C9H8INO2S [P-1, #2] was studied in r2SCAN + SOC, where its valence spin splitting equals 0.00 meV, its valence spin splitting coefficient α equals 0.00 eV Å, its conduction spin splitting equals 0.00 meV and its conduction spin splitting coefficient α equals 0.00 eV Å.

KCr3F9 [Amm2, #38] was studied in r2SCAN+U, where its net moment equals 0.77 μB per atom.

Na2LaInTe4 [P2/m, #10] was studied in r2SCAN, where its lowest optical phonon at the zone centre (negative if imaginary) equals 24.10 cm⁻¹.

A neutral Sr vacancy in Sr2Fe3O3Se2 [Pbam] (Sr-rich) was studied in r2SCAN, where its unrelaxed formation energy equals 5.08 eV and its change of net moment equals 0.0 μB.

Within r2SCAN+rVV10 with HSE06 band edges, the SnSe(100) (Pnma)/AlInP2(100) [zincblende (110)] interface is found to have a valence offset (film less substrate) of 0.55 eV and a conduction offset (film less substrate) of -0.66 eV.

elpasolite-type Cs2KAgF6 was studied in r2SCAN, where its mean Bader charge (Cs) equals 0.93 e, its mean Bader charge (K) equals 0.89 e, its mean Bader charge (Ag) equals 1.56 e and its mean Bader charge (F) equals -0.72 e.

Within r2SCAN + SOC, CuGa2AsSe2 [I-4m2, #119] (remark: The undoped crystal's own electrons and holes change the coefficient by 10 μV/K or more up to 10¹⁸ per cm³ at 300 K, up to 10¹⁹ at 600 K and up to 10²⁰ at 900 K, and the second set's often at heavier doping and lower temperature too. Those values, of which some even have their sign reversed, hang on the gap, and on giving electrons and holes the same relaxation time. r2SCAN usually makes a gap too narrow. HSE06 gives these bands a gap of 0.82 eV) is found to have a undoped Seebeck coefficient with scattering by density of states (300 K) of -232 μV/K, a undoped Seebeck coefficient with scattering by density of states (600 K) of -111 μV/K and a undoped Seebeck coefficient with scattering by density of states (900 K) of -76 μV/K.

The (101) surface plane of PuWC2 [Pnma, #62] (Pu termination above C) was studied in r2SCAN, where its outer atoms move out from slab middle (Pu) equals -0.06 Å.

Within HSE06, AgF [P63/mmc, #194] (-2.4% biaxial strain in the (0001) plane) (remark: doubtful: it relaxed to a cell whose proportions differ from the given one's by over 8%) is found to have a volume of 14.9 Å³ per atom. Measurements on unstrained AgF (Fm-3m) find a volume of 14.89 Å³/atom (diffraction).

An interstitial H atom (H_i) in α-Sb2Te3 (in the growth that favours it most) was studied in r2SCAN+rVV10 with HSE06 band edges, where its formation energy with Fermi level at valence band top (charge +1) equals 1.52 eV.

Within r2SCAN+U+rVV10, HgTi2I6 [C2/m] is found to have an energy above hull of 84 meV/atom, a density of 4.64 g/cm³ and a formation energy with spin-orbit coupling of -0.724 eV/atom.

Within r2SCAN+rVV10, TaWS4 [Cmm2, #35] is found to have a states at the Fermi level of 0.33 per eV per atom.

Within r2SCAN, Hf2ZrRu3 [P4/mmm, #123] is found to have a nearest neighbours (Hf–Ru) of 2.80 Å and a nearest neighbours (Zr–Ru) of 2.82 Å.

P42/mnm TiO2(100) on P42/mnm GeO2(100) was studied in r2SCAN+rVV10, where its work of separation equals 2.74 J/m², its shortest distance across equals 1.89 Å and its interface dipole equals -0.967 eV.

ScAgGa2 [P4/mmm] was studied in optB86b-vdW, where its density of states within about 0.2 eV of the Fermi level equals 0.509 states/eV per atom and its mean Fermi velocity equals 6.338 10⁵ m/s.

Ca2MnAlO6 [P21/c] was studied in r2SCAN+U, where its mean Bader basin volume (Ca) equals 11.1 Å³, its mean Bader basin volume (Mn) equals 6.3 Å³, its mean Bader basin volume (Al) equals 3.0 Å³ and its mean Bader basin volume (O) equals 11.9 Å³.

Within PBEsol, Ag2ZnO4 [I41/a, #88] is found to have a volume of 11.4 Å³ per atom.

Ba2SrRuO6 [Fm-3m, #225] was studied in r2SCAN, where its site moments (Ru) equals 1.08 μB and its site moments (O) equals 0.06 μB.

Within r2SCAN, TaNb6Mo2 [C2/m, #12] is found to have a states at Fermi level with spin-orbit coupling of 1.02 per eV per atom.

Within r2SCAN, the (111) surface plane of LaYCuSi3 [Fmmm, #69] (2 Si termination above LaY) is found to have an outer atoms move out from slab middle (Si) of -0.11 Å.

Within r2SCAN + SOC, SrBi4S7 [Cm, #8] is found to have a valence spin splitting of 13 meV, a conduction spin splitting of 97 meV and a conduction spin splitting coefficient α of 1.1 eV Å.

Within r2SCAN, NiPdIn2 [Fm-3m, #225] is found to have a unscreened plasma energy of free electrons of 7.36 eV, a lowest plasmon of 11.86 eV, a sunlight absorbed by an opaque piece of 37 %, a daylight through a 10 nm film of 27 % and a mean interband ε2 from 800 to 2500 nm of 2.1.

Within r2SCAN, Ag5AuF4 [Cm, #8] is found to have a vibrational free energy (50 K) of 27 meV/atom, a vibrational free energy (100 K) of 22 meV/atom, a vibrational free energy (200 K) of -2 meV/atom, a vibrational free energy (298 K) of -36 meV/atom, a vibrational free energy (600 K) of -185 meV/atom and a vibrational free energy (1000 K) of -442 meV/atom.

FeInHf2O6 [Pca21, #29] was studied in r2SCAN+U, where its density equals 7.59 g/cm³ and its energy above competing phases equals 74 meV/atom.